{"compound": "w-boron nitride", "system": "+0.75% shear deformation between [112̄0] and [0001]", "measured": "unstrained BN (P63/mmc): thermal conductivity 4.8 W/(m K) (along c, 295 K, time-domain thermoreflectance); unstrained BN (hexagonal): thermal conductivity 3.9 W/(cm K) (polycrystal, in the basal plane, 298 K, compression-annealed pyrolytic, 2.18 g/cm3, 2 deg mosaic spread, steady-state heat flow); unstrained BN (phase not stated): thermal conductivity 60 W/(m K) (ceramic, 298 to 373 K)", "method": "DFT-PBEsol", "lowest zone-center optical phonon frequency (negative if imaginary) [cm⁻¹]": 468.0, "direction-averaged lattice contribution to the thermal conductivity at 300 K [W m-1 K-1]": 712.9, "phonon thermal conductivity perpendicular to the c-axis at 300 K [W m-1 K-1]": 726.9, "lattice thermal conductivity in the c direction at 300 K [W m-1 K-1]": 684.7, "average κL at 300 K (isotopically pure) [W m-1 K-1]": 1323}
{"compound": "AlWHfC", "space_group": "P6̄m2, #187", "method": "PET-OMat-S (machine-learned potential)", "lowest zone-center optical phonon frequency (negative if imaginary) [cm⁻¹]": 57.18}
{"compound": "tetra-auricupride (CuAu)", "system": "ε_biax = +0.5% in the (001) plane", "method": "DFT-PBEsol", "lowest zone-center optical phonon frequency (negative if imaginary) [cm⁻¹]": 158.0}
{"compound": "1T-platinum ditelluride", "system": "ε_biax = -1.5% in the (101̄0) plane", "method": "MACE-MPA-0 (machine-learned potential)", "lowest zone-center optical phonon frequency (negative if imaginary) [cm⁻¹]": 96.98}